{"formula": "ordered Ga0.5Al0.5N", "sg": "No. 21", "case": "neutral nitrogen self-interstitial (N_i), -1.5% equibiaxial strain in (110) ∥ cubic {100}, supercell size: 32 atoms, pure elemental reservoirs", "xc": "MS2", "remark": "doubtful: it includes the strain energy of another functional's geometry", "E_form [eV]": 5.5}
{"formula": "Mo2BeLi2O5", "sg": "No. 8", "xc": "r2SCAN+U", "calculated density [g/cm3]": 5.15}
{"formula": "alpha-Cr", "case": "pressurized to 6 GPa", "xc": "PBEsol", "cell volume per atom [A^3/atom]": 11, "experimental value": "Cr (Im-3m) at ambient pressure: volume 11.99 Å³/atom (diffraction)"}
{"formula": "PbHgCs2", "sg": "No. 63", "xc": "r2SCAN+rVV10", "calculated density [g/cm3]": 6.12, "ΔE vs. competing phases [meV per atom]": -4, "atomization energy per atom [eV/atom]": 1.68}
{"formula": "rutile-type ZrO2", "sg": "No. 136", "xc": "r2SCAN", "calculated density [g/cm3]": 5.30, "ΔE vs. competing phases [meV per atom]": 62, "atomization energy per atom [eV/atom]": 7.47, "experimental value": "ZrO2 (phase not stated): density 6.1 g/cm³ (ceramic, hot isostatically pressed), cohesive energy 7.573 eV per atom (heats of formation)"}
{"formula": "Nb2CO7", "sg": "No. 38", "xc": "r2SCAN", "calculated density [g/cm3]": 3.71, "ΔE vs. competing phases [meV per atom]": 97, "atomization energy per atom [eV/atom]": 6.37}
{"formula": "V2AuCu5S8", "sg": "No. 111", "case": "temperature: 300", "xc": "Boltzmann equation in PET-OMat, on a structure that the potential relaxed and DFT didn't", "relative coherence contribution to the lattice thermal conductivity at 300 K (BTE, machine-learned potential) [%]": 5, "fraction of the scattering of heat-carrying phonons arising from four-phonon (4ph) processes at 300 K in a Boltzmann transport calculation with a machine learning interatomic potential (MLIP) [%]": 20, "phonon mean free path at 50% cumulative lattice thermal conductivity at 300 K (BTE, machine-learning potential) [nm]": 39.7}
{"formula": "MnThSiO", "sg": "No. 129", "xc": "r2SCAN", "maximum local magnetic moment [μ_B]": 3.55, "net magnetization [T]": 0.00, "unsigned degree of spin polarisation at EF [%]": 0.0, "energetic preference for ferromagnetism over the lowest-lying alternative ordering [meV per magnetic atom]": -247}
{"formula": "NiCoSi4", "sg": "No. 123", "xc": "PBEsol", "DOS within ~0.2 eV of EF [states/eV per atom]": 0.184, "isotropically averaged Drude plasma energy [eV]": 5.618, "basal-plane Drude plasma energy ħω_p [eV]": 5.771, "bare c-axis plasma frequency ωp,c [eV]": 5.299, "direction-averaged resistivity scaling figure of merit (ρ0λ) [10⁻¹⁶ Ω m²]": 14.69, "ρλ figure of merit for basal-plane transport [10⁻¹⁶ Ω m²]": 14.00}
{"formula": "MnScNaH7", "sg": "No. 1", "xc": "PBE", "cell volume per atom [A^3/atom]": 8}
{"formula": "VO", "sg": "No. 12", "xc": "r2SCAN+U", "heat of formation [eV/atom]": -2.1, "experimental value": "VO (face-centred cubic, Fm-3m): formation enthalpy -431.8 kJ/mol (298 K)"}
{"formula": "SnCaAsBr3", "sg": "No. 156", "xc": "r2SCAN+rVV10", "m*_DOS,e [m_e]": 0.33, "m*e along the lightest axis [m_e]": 0.12, "heaviest principal electron mass [m_e]": 5.69, "vertical energy gap from the conduction band edge to the next band up [eV]": 2.43, "DOS effective mass md* for holes [m_e]": 2.06, "smallest principal effective mass of holes [m_e]": 0.49}
{"formula": "ordered W0.5Mo0.5O3", "case": "isolated sheet, ε = +1.5% along the shortest lattice translation, zero transverse strain", "xc": "rev-vdW-DF2", "direction-averaged hole mass mh (harmonic mean) [m_e]": 1.142, "E_strain [meV per atom]": 2.283, "uniaxial stress (tension positive) [N/m]": 2.706}
{"formula": "CaN6", "sg": "No. 68", "xc": "r2SCAN", "total (electronic + ionic) dielectric constant": 9}
{"formula": "IrOsTi2", "sg": "No. 225", "case": "NM calculation", "xc": "r2SCAN", "calculated density [g/cm3]": 13.51, "atomization energy per atom [eV/atom]": 6.98, "D(EF) [per eV per atom]": 0.87}
{"formula": "Hg2Ta4C3", "sg": "No. 164", "xc": "r2SCAN", "heat of formation [eV/atom]": -0.5}
{"formula": "GaNb3B5", "sg": "No. 189", "xc": "r2SCAN", "calculated density [g/cm3]": 7.15, "ΔE vs. competing phases [meV per atom]": 254, "atomization energy per atom [eV/atom]": 6.35, "D(EF) [per eV per atom]": 0.38}
{"formula": "orthorhombic ZrCaO3", "xc": "HSE06", "magnetization M [Bohr magnetons per atom]": 0.0}
{"formula": "perovskite TiCdO3", "sg": "No. 62", "xc": "r2SCAN+U", "magnetization M [Bohr magnetons per atom]": 0.0}
{"formula": "SnI2", "sg": "No. 62", "xc": "HSE06", "calculated smallest direct gap [eV]": 2.83, "experimental value": "SnI2 (layered 2H-PbI2 type (1T) monolayer, P-3m1): band gap 2.94 eV (monolayer, film, scanning tunnelling spectroscopy)"}
{"formula": "α-Sn", "sg": "Fd-3m", "case": "+2.25% biaxial strain in the (110) plane, other dimensions held", "xc": "r2SCAN", "DOS within ~0.2 eV of EF [states/eV per atom]": 0.050, "E_strain [meV per atom]": 10.89, "mean in-plane stress (negative in compression) [GPa]": 2.073}
{"formula": "AgFeCl3", "sg": "C2221", "xc": "r2SCAN+rVV10", "maximum local magnetic moment [μ_B]": 3.51, "net magnetization [T]": 0.00}
{"formula": "TiCrTl2Cl6", "sg": "No. 5", "xc": "r2SCAN", "heat of formation [eV/atom]": -1.5}
{"formula": "Rb2KAs", "sg": "Fm-3m", "xc": "r2SCAN+rVV10", "heat of formation [eV/atom]": -0.4}